{"formula": "CoAl2O4 (spinel, Fd-3m, 56 atoms per cell, 8% Co on B site, X-ray diffraction)", "source": "measured", "volume of the unit cell": "533 Å³, or 9.52 Å³ per atom"}
{"formula": "VB2 (AlB2 type, P6/mmm, 3 atoms per cell)", "source": "measured", "volume of the unit cell": "23.87 Å³, or 7.96 Å³ per atom"}
{"formula": "Ni2InSbO6 (ordered corundum derivative (Ni3TeO6 type), R3, hexagonal axes, 30 atoms per cell, powder, hexagonal setting, quoted from earlier experiment)", "source": "measured", "volume of the unit cell": "330.2 Å³, or 11.01 Å³ per atom"}
{"formula": "U2CuAs2H24O24 (P4/nnc, 106 atoms per cell, diffraction)", "source": "measured", "volume of the unit cell": "1075 Å³, or 10.14 Å³ per atom"}
{"formula": "ZrCr2 (C15, Fd-3m, 24 atoms per cell)", "source": "measured", "volume of the unit cell": "372.5 Å³, or 15.52 Å³ per atom"}
{"formula": "CeO2 (fluorite, Fm-3m, Z = 4, powder, XRD)", "source": "measured", "volume of the unit cell": "158.6 Å³, or 13.22 Å³ per atom"}
{"formula": "Ba4NaSb3O12 (cubic, Im-3m, 40 atoms per cell)", "source": "measured", "volume of the unit cell": "555.6 Å³, or 13.89 Å³ per atom"}
{"formula": "K2FeH12S2O14 (P21/c, 62 atoms per cell, 295 K, diffraction)", "source": "measured", "volume of the unit cell": "662.8 Å³, or 10.69 Å³ per atom"}
{"formula": "LiH2C2O3 (C2221, 64 atoms per cell, 120 K, diffraction)", "source": "measured", "volume of the unit cell": "610.6 Å³, or 9.54 Å³ per atom"}